Computed values

## 2H-WS2 (P6_3/mmc, no. 194)
r2SCAN+D3(BJ) results
lowest zone-center optical phonon frequency (negative if imaginary): 25.98 cm^-1
mean κ_lat (T = 300 K): 128.7 W/m·K
lattice contribution to the thermal conductivity normal to the c axis at 300 K: 191.3 W/m·K
c-axis lattice thermal conductivity at 300 K: 3.267 W/m·K
experiment: thermal conductivity 53 W/(m K) (bilayer), thermal conductivity 124 W/(m K) (in the basal plane, 295 K), thermal conductivity 1.7 W/(m K) (along c, 295 K)

## orthorhombic Sc2H (Pna2_1, no. 33)
r²SCAN results
nearest-neighbour Sc–H distance: 2.01 Å

## RbGa(SeO4)2 (C2/m)
r²SCAN results
conduction-band effective mass: 0.58 m_e

## tetragonal MgCdGe2As4 (I-4, no. 82), Li dopant on a Cd site (Li_{Cd}), Δμ at the growth limit of lowest defect ΔHf
r2SCAN+rVV10 with HSE06 band edges results
defect formation enthalpy with the Fermi energy at midgap: 0.56 eV